TaFeAl (space group Amm2, no. 38)
functional: DFT-r2SCAN
net magnetization: 0.32 μB/atom

Cs<sub>2</sub>CoBr<sub>2</sub>F<sub>2</sub> (space group C2/m, no. 12)
functional: r2SCAN+U+rVV10
E_above_hull: 72 meV/atom
theoretical density: 4.61 g/cm³

Ti4VO8 (space group P1)
functional: r2SCAN+U
electron effective mass m<sub>n</sub>* (density of states): 2.5 m₀
conduction band effective density of states N<sub>c</sub> at 300 K: 9.7e+19 cm^-3
energy of the next same-spin conduction band above the lowest conduction band: 0.09 eV
hole mass: 6.6 m₀
m<sub>dh</sub>*: 7.5 m₀
effective density of states at the valence band edge at 300 K: 5.1e+20 cm^-3

BaMg<sub>2</sub>Ge<sub>2</sub> (space group I4/mmm, no. 139)
functional: r2SCAN + SOC
remark: The undoped crystal's own electrons and holes change the coefficient by 10 μV/K or more up to 10²⁰ per cm³ at 300 K, up to 10²¹ at 600 K and up to 10²¹ at 900 K, and the second set's often at heavier doping and lower temperature too. Those values, of which some even have their sign reversed, hang on the overlap, and on giving electrons and holes the same relaxation time. r2SCAN can close a real gap. HSE06 gives these bands no gap
Seebeck coefficient S<sub>a</sub> of the undoped material at 300 K: 9 uV/K
Seebeck coefficient S<sub>a</sub> of the undoped material at 600 K: 13 uV/K
Seebeck coefficient S<sub>a</sub> of the undoped material at 900 K: 17 uV/K
Seebeck tensor component S<sub>cc</sub> at 300 K without doping: -20 uV/K
Seebeck tensor component S<sub>cc</sub> at 600 K without doping: -61 uV/K
Seebeck tensor component S<sub>cc</sub> at 900 K without doping: -96 uV/K

TiPt<sub>4</sub>Al<sub>3</sub> (space group P4/mmm, no. 123), on the lattice of TiRh4Al3
functional: DFT-PBEsol
near-Fermi-level density of states (DOS, window half-width ≈ 0.2 eV): 0.539 states/eV per atom

scheelite CeGeO<sub>4</sub>
functional: DFT-HSE06
E<sub>form</sub>: -2.56 eV per atom

Li<sub>4</sub>CoPdO<sub>6</sub> (space group C2, no. 5)
functional: r2SCAN+U
θ<sub>CW</sub>: -3.0 K

La2ReO5 (space group I4/m), at 300 K
functional: DFT-r2SCAN
phononic part of the thermal conductivity for heat flow along the crystallographic a axis: 6.0 W m-1 K-1
lattice thermal conductivity κ<sub>l</sub> in the b direction: 6.0 W m-1 K-1
c-axis lattice thermal conductivity: 6.2 W m-1 K-1

Hg<sub>2</sub>Mn<sub>2</sub>STe<sub>3</sub> (space group Pmmm, no. 47)
functional: DFT-PBEsol
net magnetization: 1.18 μB/atom

CsThSe2F (space group P21/m)
functional: r2SCAN+rVV10
hole mass parallel to the c-axis: 2.1 m₀
hole effective mass along the b axis: 2.2 m₀
effective hole mass m<sub>h</sub> along the reciprocal axis a*: 18 m₀

AgScMnCl6 (space group P312)
functional: DFT-PBEsol
c<sub>33</sub>: 46.76 GPa
c<sub>44</sub>: 8.52 GPa
maximum atom-resolved spin moment: 4.401 Bohr magnetons
isotropic Poisson ratio (VRH): 0.362
v<sub>L</sub> (polycrystal): 3.965 km s⁻¹
polycrystalline shear wave velocity: 1.841 km s⁻¹

Y<sub>4</sub>O<sub>4</sub>S<sub>3</sub> (space group Amm2, no. 38), holes
functional: r2SCAN + SOC
absolute Seebeck coefficient S(T = 900 K) at doping level N = 1e+18 cm⁻³: 672 uV/K
absolute Seebeck coefficient S(T = 900 K) at doping level N = 1e+19 cm⁻³: 474 uV/K
absolute Seebeck coefficient S(T = 900 K) at doping level N = 1e+20 cm⁻³: 278 uV/K
absolute Seebeck coefficient S(T = 900 K) at doping level N = 1e+21 cm⁻³: 102 uV/K

L21 FeCo<sub>2</sub>Ge, +2.4% uniaxial strain along [110], other dimensions held
functional: DFT-HSE06
near-Fermi-level density of states (DOS, window half-width ≈ 0.2 eV): 0.121 states/eV per atom
electron spin polarization in an energy window around E<sub>F</sub>: 97.35 %
maximum atom-resolved spin moment: 3.319 Bohr magnetons
strain-induced change in total energy: 6.871 meV/atom
uniaxial stress (tension positive): 7.664 GPa

Li<sub>2</sub>ZnCdAs<sub>2</sub> (space group P-4m2, no. 115)
functional: PET-MAD-S 1.6 (machine-learned potential)
atomic volume: 18.8 A^3/atom

MgZrN<sub>2</sub> (space group I4<sub>1</sub>/amd, no. 141), -3% biaxial strain in the (001) plane
functional: AM05
atomic volume: 10.9 A^3/atom

YScO<sub>2</sub>S (space group P4mm, no. 99)
functional: DFT-r2SCAN
E_above_hull: 38 meV/atom
cohesive energy of the solid: 6.75 eV per atom
theoretical density: 3.86 g/cm³

tilasite (CaMgAsO<sub>4</sub>F), at 4 GPa
functional: DFT-PBEsol
static k value: 10.8

CaSn<sub>5</sub>Te<sub>6</sub> (space group C2/m, no. 12), holes
functional: HSE06 + SOC
maximum S²σ/τ at 300 K: 13 ×10¹⁰ W/(m K² s)
maximum S²σ/τ at 600 K: 41 ×10¹⁰ W/(m K² s)
maximum S²σ/τ at 900 K: 66 ×10¹⁰ W/(m K² s)

K<sub>2</sub>PtC<sub>2</sub> (space group P-3m1, no. 164), holes
functional: r2SCAN + SOC
remark: The undoped crystal's own electrons and holes change the coefficient by 10 μV/K or more up to 10¹⁸ per cm³ at 600 K and up to 10¹⁹ at 900 K, and the second set's often at heavier doping and lower temperature too. Those values hang on the gap, and on giving electrons and holes the same relaxation time. r2SCAN usually makes a gap too narrow. HSE06 gives these bands a gap of 1.32 eV
absolute Seebeck coefficient S(T = 600 K) at doping level N = 1e+18 cm⁻³: 700 uV/K
absolute Seebeck coefficient S(T = 600 K) at doping level N = 1e+19 cm⁻³: 526 uV/K
absolute Seebeck coefficient S(T = 600 K) at doping level N = 1e+20 cm⁻³: 327 uV/K
absolute Seebeck coefficient S(T = 600 K) at doping level N = 1e+21 cm⁻³: 119 uV/K

Zr<sub>2</sub>FeAl<sub>3</sub> (space group P6<sub>3</sub>/mmc, no. 194)
functional: PBEsol+DMFT
remark: not the ground state
largest lasting magnetic moment of any d shell in the paramagnetic regime: 0.790 Bohr magnetons
max. instantaneous d moment: 1.942 Bohr magnetons

La<sub>3</sub>Y<sub>2</sub>ScTe<sub>6</sub> (space group C2/m, no. 12)
functional: r2SCAN+rVV10
occupation n_5s per Te atom: 1.6
occupied Te 5s band centre relative to E<sub>F</sub>: -12.59 eV
occupation n_5p per Te atom: 4.5
occupied Te 5p band centre relative to E<sub>F</sub>: -4.32 eV

rutile TiO<sub>2</sub> (space group P4<sub>2</sub>/mnm, no. 136)
functional: DFT-HSE06
calculated band gap E<sub>g</sub>: 3.30 eV
measured: band gap = 3.0 eV (rutile, bulk)

Hf-Al-La-Zr-O-N glass (cation ratio Hf:Al:La:Zr = 46:26:15:13, N/(N+O) = 0.34)
functional: r2SCAN+rVV10
remark: a learned potential made the glass; this method failed its lab check; its conductivities tend to be low
κ<sub>AF</sub>(600 K): 0.891 W m-1 K-1

NdPdSb<sub>2</sub> (space group P4/nmm, no. 129)
functional: DFT-r2SCAN
atomic volume: 24.9 A^3/atom
measured: volume = 23.91 Å³/atom (diffraction)